Computed values

Co2GeS4 in I-4 / r²SCAN / bulk modulus B: 50 GPa
monoclinic Cd$_{2}$Cs$_{2}$F$_{7}$ in C2/m / HSE / calculated minimum vertical gap between the valence and conduction bands: 0.25 eV
monoclinic Sc$_{3}$YO$_{6}$ in P2$_{1}$/m / HSE / calculated VBM–CBM gap: 4.26 eV
ZrO$_{2}$-Al$_{2}$O$_{3}$ glass (molar ratio 88.3:11.7) / r²SCAN (remark: a learned potential made the glass) / ε(0): 21.401
monoclinic C$_{6}$H$_{2}$O$_{2}$Br$_{4}$ in P2$_{1}$/c / r²SCAN+rVV10 / NN H–O separation: 0.98 Å / NN C–O separation: 1.35 Å / closest C–C contact distance: 1.39 Å / NN C–Br separation: 1.88 Å
orthorhombic Cu$_{2}$CoZr$_{3}$ in Cmmm / r²SCAN / cobalt electric field gradient (V$_{zz}$): -0.87 ×10²¹ V/m² / EFG asymmetry parameter η at the Co site: 0.84 / magnitude of C$_{Q}$(Co): 8.85 MHz / highest nuclear quadrupole resonance frequency of cobalt: 1.75 MHz / copper electric field gradient (V$_{zz}$): 0.15 ×10²¹ V/m² / EFG asymmetry parameter η at the Cu site: 0.62
Ba5Si3 in P4/ncc, (112) surface, ending in Ba over Ba and Ba / r²SCAN / WF: 1.94 eV
tetragonal ZnBaAsF in P4/nmm / r²SCAN with spin–orbit coupling (remark: The undoped crystal's own electrons and holes change the coefficient by 10 μV/K or more up to 10¹⁸ per cm³ at 600 K and up to 10¹⁹ at 900 K, and the second set's often at heavier doping and lower temperature too. Those values, of which some even have their sign reversed, hang on the gap, and on giving electrons and holes the same relaxation time. r2SCAN usually makes a gap too narrow. HSE06 gives these bands a gap of 0.91 eV) / thermopower of the undoped material at 300 K assuming DOS-proportional scattering: -762 μV/K / thermopower of the undoped material at 600 K assuming DOS-proportional scattering: -430 μV/K / thermopower of the undoped material at 900 K assuming DOS-proportional scattering: -317 μV/K
tetragonal BiCa$_{8}$Sb$_{5}$ in I$\bar{4}$ / r²SCAN+rVV10 / calculated E$_{g}$^SOC: 0.00 eV
monoclinic Al$_{2}$GaN$_{3}$ in Cm, substitutional Mg on the Ga site, site 2a at 0.33 0 0.66 / DD-RSH-CAM (remark: further charges may be stable) / charge-state transition level (−/0) referenced to the VBM: 1.14 eV / charge-state transition level (−/0) under the CBM: 4.27 eV
tetragonal AlCuBr$_{4}$ in P$\bar{4}$2c / r²SCAN+rVV10 shifted to the HSE06 gap / long-wavelength limit of the optical refractive index n$_{∞}$: 1.86 / ε$_{∞}$: 3.46 / n at 589 nm: 1.90 / birefringence Δn at long wavelengths: 0.009 / 589 nm birefringence: 0.012 / Abbe number: 32
rhombohedral MoW$_{4}$Ta$_{2}$ in R$\bar{3}$m, +1.6% uniaxial strain along [0001] / EAM (force field) / softest optical mode frequency at q = 0 (negative if unstable): 115.0 cm⁻¹
AgInSe2 in R-3m, Cu substituting for Ag, 1 in 7 / r²SCAN / substitution energy: 0.53 eV
hexagonal Sn$_{2}$Zr in P6$_{2}$22 / r²SCAN / shear elastic modulus: 65.5 GPa / Young modulus: 161 GPa / Poisson's ratio (μ): 0.23 / volumetric mass density: 8.00 g/cc / inverse volume compressibility: 96.8 GPa / Ranganathan–Ostoja-Starzewski anisotropy index: 0.38
monoclinic Fe$_{2}$GeAs$_{3}$ in P2$_{1}$ / r²SCAN (remark: the magnetic order is undecided) / largest local moment: 1.80 μB / μ_0M_s: 0.13 T / absolute DOS spin polarization at E$_{F}$: 5 % / energy advantage of parallel spin alignment over the best alternative arrangement: -64 meV per magnetic atom
YAlSi in P-6m2 / r²SCAN / volume per atom: 20.1 Å³/atom [lab value: YAlSi (Cmcm): volume = 19.57 Å³/atom (diffraction)]
tetragonal InFeTeO$_{6}$ in P4$_{2}$nm, at 600 K / r²SCAN+U / grain-interior phonon thermal conductivity parallel to a at 100 nm grain size: 5.0 W m-1 K-1 / b-axis lattice thermal conductivity of a single 100 nm grain: 5.0 W m-1 K-1 / lattice thermal conductivity along the c axis within a single 100 nm grain: 4.3 W m-1 K-1
tetragonal CrV$_{5}$Ge$_{2}$ in P$\bar{4}$m2 / r²SCAN / mean net atomic charge of V from Bader analysis: 0.53 e / mean net atomic charge of Cr from Bader analysis: 0.03 e / mean net atomic charge of Ge from Bader analysis: -1.34 e
CuRh2Pt in I-4m2 / GGA-PBEsol / near-Fermi-level density of states (DOS, window half-width ≈ 0.2 eV): 0.935 states/eV per atom / Fermi velocity averaged over the Fermi surface: 3.073 10⁵ m/s / isotropic shear modulus μ (Hill approximation): 111.7 GPa / VRH Young's modulus: 293.3 GPa / elastic stiffness c11: 362.3 GPa / elastic stiffness c12: 224.4 GPa
Cs2PaOCl5 in I4mm / r²SCAN+rVV10 / convex hull distance ΔE$_{hull}$: 11 meV per atom / atomisation energy per atom: 4.54 eV per atom / volumetric mass density: 4.07 g/cc / formation energy E$_{f}$ calculated with spin–orbit coupling (SOC): -2.564 eV per atom
orthorhombic Zr$_{4}$CaN$_{5}$ in Immm / r²SCAN / ρλ along the worst axis: 18.7 ×10⁻¹⁶ Ω m²
Ti2CrPd in P4/mmm / r²SCAN / stiffness coefficient c$_{11}$: 230 GPa / stiffness coefficient c$_{12}$: 116 GPa / stiffness coefficient c$_{13}$: 106 GPa / stiffness coefficient c$_{33}$: 232 GPa / stiffness coefficient c$_{44}$: 65.7 GPa / stiffness coefficient c$_{66}$: 64.6 GPa
hexagonal GaInFe$_{6}$B in P$\bar{6}$, no spin / HSE (remark: doubtful: it includes the strain energy of another functional's geometry) / ΔE relative to the FM-initialized calculation: 1928 meV per Fe atom
orthorhombic Pt$_{2}$HfSc in Cmcm / r²SCAN / ρλ along the worst axis: 43.9 ×10⁻¹⁶ Ω m²